First-principles data

- SnCuLi [P63/mmc], wavelength: 250, thickness: 10: PBEsol, from the optical spectrum intraband plasma frequency 6.47 eV
- VLi3S4 [I-42m]: an independent-particle absorption spectrum (r2SCAN+rVV10, shifted to HSE06's gap) IPA optical dielectric constant 5.48, long-wavelength birefringence in the independent-particle approximation 0.001, zero-frequency IPA refractive index n(0) 2.34, V-number 5.2, polarization anisotropy of the absorption onset 0.02 eV, computed absorption onset relative to the band gap 0.18 eV
- Sn2GeSe6 [P-31m], sheet, 2 layers: r2SCAN+rVV10 energy of cleavage 0.3 J/m2
- LaTaO4 [Cmc21]: HSE06 computed smallest direct band-gap energy Eg,dir 5.02 eV
- ordered AlAs0.5Sb0.5 [R3m]: WC compression modulus 61 GPa
- HfNa2TeO6 [R-3]: r2SCAN+rVV10 theoretical density 6.32 g/cm3, atomisation energy per atom 5.17 eV/atom
- wurtzite CdSe [P63mc], at 2 GPa: rSCAN volume 28 Å³ per atom; vs experimental value: CdSe (P63mc) at ambient pressure: volume = 28.05 Å³/atom (diffraction)
- Cs3LiBS4 [P-1]: PBE theoretical density 2.98 g/cm3, formation energy with respect to competing phases 17 meV per atom, atomisation energy per atom 3.52 eV/atom